Calculated properties

crystal & space group & case & theory & volume [Å³/atom] & experiment \\
\hline
B2 ruthenium monoaluminide & Pm$\bar{3}$m, no. 221 & at 5 GPa & DFT (PBEsol) & 12.9 & RuAl (Pm-3m) at ambient pressure: volume 13.39 Å³/atom (diffraction) \\